First-principles data

orthorhombic zirconium dioxide (ZrO2) [Pnma, orthorhombic] | the learned potential PET-MAD, at its own relaxed structure and not DFT's | volume in a learned potential, at its own relaxed structure: 11.84 Å³ per atom | formation energy in a learned potential, at its own relaxed structures: -3.735 eV per atom | energy above rivals in a learned potential, at its own relaxed structures: 21 meV per atom; vs expt.: ZrO2 (P21/c): volume = 11.74 Å³/atom (diffraction); ZrO2 (baddeleyite, P21/c): formation enthalpy = -1097.5 kJ/mol (298.15 K)
rhombohedral sodium trichloride (NaCl3) [R-3m, rhombohedral] | r²SCAN | volume: 28.5 Å³ per atom
tetragonal CrPt2Cu [I4/mmm, tetragonal] | r2SCAN + SOC | magnetic anisotropy energy: 0.91 meV per magnetic atom
BaMg2AgAu [I4mm] | HISS+SOC | volume: 26.4 Å³ per atom
Rb3Mn2H9 [R-3c] | r²SCAN | energy above hull: 7 meV/atom | cohesive energy: 2.32 eV/atom | density: 2.76 g/cm³
tetragonal NaLi2AsSe4 [I-42m, tetragonal] | r2SCAN+rVV10 shifted to the HSE06 gap | refractive index at 589 nm (across c): 2.61 | refractive index at 589 nm (along c): 2.48
CsRb2CrF6 [P-1] | r2SCAN+U | electrons per atom (filled shells, Cs 5p): 5.9 | band centre from the valence band top (filled shells, Cs 5p): -6.97 eV | electrons per atom (filled shells, Rb 4p): 6.0 | band centre from the valence band top (filled shells, Rb 4p): -9.44 eV | electrons per atom (filled shells, Cr 3d): 3.9 | band centre from the valence band top (filled shells, Cr 3d): -1.92 eV
tetragonal LiCuAu2 [P4/mmm, tetragonal] | r²SCAN | interband ε2 (3 eV): 7.9 | interband ε2 (5 eV): 4.2
orthorhombic V3Co2Rh3 [Immm, orthorhombic] | r²SCAN | bulk modulus: 197 GPa
tetragonal La3Y [I4/mmm, tetragonal] | r²SCAN | nearest neighbours (La–La): 3.71 Å | nearest neighbours (La–Y): 3.71 Å
orthorhombic Zr4Nb4Ni [Cmcm, orthorhombic], spin-orbit: if heavy | linear response in r2SCAN | electron-phonon coupling λ: 1.03
orthorhombic chromium pentafluoride (CrF5) [Pbcm, orthorhombic], (010) face, top layer half a plane of F, then F | r2SCAN+U+rVV10 | moment within spheres of topmost atoms (Cr): 0.81 μB
cubic Cu3Fe2W2O12 [Pn-3, cubic] | r2SCAN+U | computed band gap: 1.79 eV
monoclinic C9H14O5 [P2_1, monoclinic] | r2SCAN+rVV10 | hole mass (along b): 1.2 m_e
AgMgAsO4 [I-4], interstitial H, in equilibrium with the phases into which the crystal would decompose | r2SCAN with HSE06 band edges | formation energy with Fermi level at valence band top (charge +1): -0.61 eV | formation energy with Fermi level at valence band top (charge -1): 4.40 eV
Ba2TbInSe5 [Cmc21] | r2SCAN+rVV10 | field gradient Vzz (In): 10.0 ×10²¹ V/m² | field gradient's asymmetry (In): 0.84 | quadrupole coupling size (In): 187 MHz | highest NQR line (In): 29.3 MHz
tetragonal TmTi2Ga4 [I4/mmm, tetragonal] | r²SCAN | mean field temperature without 4f moments: 328 K | Curie Weiss temperature without 4f moments: 264 K | magnon bandwidth: 359 meV
orthorhombic KCuZrSe3 [Cmcm, orthorhombic], native Se interstitial (Se_i), at the defect's most favorable μ limit | r2SCAN with HSE06 band edges | formation energy with Fermi level at valence band top (charge 0): 1.54 eV
orthorhombic BaSrPdAg [Amm2, orthorhombic] | r²SCAN | plasma energy (a): 4.0 eV | plasma energy (b): 3.5 eV | plasma energy (c): 3.1 eV
SrBi2ZrO6 [R3], Sn substituting for Bi (site 2 of 2), 1 in 8 | LDA | net spin moment of the cell: 0.999 μB | largest spin moment on one atom: 0.352 μB
orthorhombic TiO(IO3)2 [Cmc2_1, orthorhombic] | r2SCAN and r2SCAN+rVV10 (remark: signs depend on the cell's orientation) | Pockels coefficient (r33): 25.2 pm/V | Pockels coefficient (r13): 7.64 pm/V | Pockels coefficient (r51): 3.84 pm/V | Pockels coefficient (r23): 2.08 pm/V | Pockels coefficient (r42): 1.20 pm/V
ZrNiPdAl5 [I4mm] | r²SCAN | elastic constant (C11): 240 GPa | elastic constant (C12): 59.0 GPa | elastic constant (C13): 85.3 GPa | elastic constant (C33): 233 GPa | elastic constant (C44): 97.0 GPa | elastic constant (C66): 83.5 GPa
orthorhombic scandium oxysulfide (Sc2O2S) [Fddd, orthorhombic] | r2SCAN shifted to the HSE06 gap | onset of direct absorption at 1 per μm: 4.17 eV | computed onset above band gap: 0.44 eV | onset of direct absorption at 10 per μm: 4.35 eV | direct absorption at 589 nm: 0.00 per μm | efficiency of an ideal solar cell 0.5 μm thick by direct absorption: 0.0 %
crystalline Rh3Ta gate on amorphous Al2O3, interfacial oxygen 7 nm⁻² | r2SCAN with HSE06 band edges (remark: a learned potential made the glass; doubtful) | hole barrier: 2.617 eV